Calculations on SnAuPdSb in P3m1 with PET-MAD-S 1.6 (machine-learned potential) yield a G<sub>VRH</sub> of 16.11 GPa, a Hill Young's modulus E<sub>H</sub> of 45.13 GPa, a C<sub>11</sub> of 87.18 GPa, a C<sub>12</sub> of 65.70 GPa, a C<sub>13</sub> of 61.63 GPa and a C<sub>33</sub> of 142.7 GPa.
Calculations on AgBiOI2 in P4/nmm with DFT-HSE06 yield a theoretical direct gap E<sub>g</sub>^dir of 1.31 eV.
Calculations on divanadium phosphide in P-62m with DFT-r2SCAN yield a heat of formation of -0.8 eV/atom.
With DFT-PBEsol, we obtain for TaWMoC2 in R3m a heat of formation of -0.2 eV/atom.
Calculations on ordered Mg<sub>0.5</sub>Zn<sub>0.5</sub>Se in P3m1 with DFT-PBEsol (remark: without LO-TO splitting) yield a top zone-centre optical mode of 292 1/cm.
With r2SCAN+rVV10, we obtain for BiBaPo<sub>3</sub> in P4/nmm a heat of formation of -0.8 eV/atom.
With DFT-r2SCAN, we obtain for GaFeRh<sub>2</sub> in I4/mmm a heat of formation of -0.6 eV/atom.
With DFT-PBEsol, we obtain for B1 zirconium carbide (+3% biaxial strain in the (001) plane) a cell volume per atom of 13 Å^3/atom. In the lab, unstrained ZrC (Fm-3m) shows a volume of 12.98 Å³/atom (298 K, diffraction).
With PET-OMAD-S (machine-learned potential), we obtain for HfTi2B6 in R-3m a G<sub>VRH</sub> of 227.4 GPa, a Hill Young's modulus E<sub>H</sub> of 509.6 GPa, a highest Γ-point phonon frequency of the simulation cell of 877.7 1/cm, an E<sub>mix</sub> (ref. TiB<sub>2</sub> and HfB<sub>2</sub>, both P6/mmm) of 21.73 meV per atom, a Hill-averaged Poisson ratio of 0.121 and a polycrystalline longitudinal sound velocity of 8.657 km/s.
With DFT-r2SCAN, we obtain for V<sub>2</sub>TiO<sub>7</sub> in P6<sub>3</sub>/mmc a theoretical bandgap energy of 2.2 eV.
With PET-OMAD-S (machine-learned potential), we obtain for ordered Ga<sub>0.5</sub>Al<sub>0.5</sub>Sb in R-3m a G<sub>VRH</sub> of 18.97 GPa, a Hill Young's modulus E<sub>H</sub> of 51.48 GPa, a C<sub>11</sub> of 85.34 GPa, a C<sub>12</sub> of 38.82 GPa, a C<sub>13</sub> of 55.18 GPa and a C<sub>33</sub> of 71.13 GPa.
With DFT-HSE06, we obtain for Be<sub>2</sub>PN<sub>3</sub> in Cmc2<sub>1</sub> a theoretical direct gap E<sub>g</sub>^dir of 5.19 eV and a crystal density of 3.26 g cm⁻³.
Calculations on GdCs<sub>5</sub>O<sub>4</sub> in R3 with DFT-PBE yield a largest site-resolved magnetic moment of 6.74 Bohr magnetons, a saturation magnetic polarisation J<sub>s</sub> of 0.25 T and a min(E<sub>non</sub>-FM) − E<sub>FM</sub> of 0.0 meV per magnetic atom.
With HSE06@PBE, we obtain for Bi2O2Se in I4/mmm (+0.75% biaxial strain in the (001) plane) a theoretical direct gap E<sub>g</sub>,dir of 2.162 eV.
Calculations on Hf<sub>3</sub>Se in I-4 with DFT-r2SCAN yield a cell volume per atom of 20 Å^3/atom.
With DFT-r2SCAN, we obtain for MnNbH<sub>3</sub> in Cmcm a cell volume per atom of 8 Å^3/atom.
Calculations on ScYB<sub>4</sub> in Immm with DFT (LDA) yield a theoretical bandgap energy of 0.0 eV.
Calculations on Nb<sub>3</sub>Ba<sub>2</sub>KO<sub>10</sub> in Amm2 with DFT-r2SCAN yield a cell volume per atom of 15 Å^3/atom.
Calculations on SnHgRb<sub>2</sub>Te<sub>4</sub> in I-42m with r2SCAN+rVV10 yield a net spin moment of 0.0 μB per atom.
Calculations on barium sulfide in P6<sub>3</sub>/mmc with HSEsol yield a net spin moment of 0.0 μB per atom.
With DFT-r2SCAN, we obtain for Ta<sub>3</sub>HfGdC<sub>5</sub> in Cm a shear modulus μ of 187.4 GPa and a tensile modulus of 453 GPa.
Calculations on antiperovskite Ca₃NTl with DFT-PBE yield a heat of formation of -0.6 eV/atom.
Calculations on AuLi<sub>7</sub>K<sub>2</sub> in Amm2 with DFT-r2SCAN yield a crystal density of 1.85 g cm⁻³, a formation energy with respect to competing phases of 54 meV per atom, a cohesive energy of 1.72 eV/atom and a Fermi-level density of states of 0.41 per eV per atom.
With PBEsol with the coupling to phonons, we obtain for AuPd<sub>3</sub>H in Pm-3m a Sommerfeld coefficient of 10.48 mJ/(mol K²).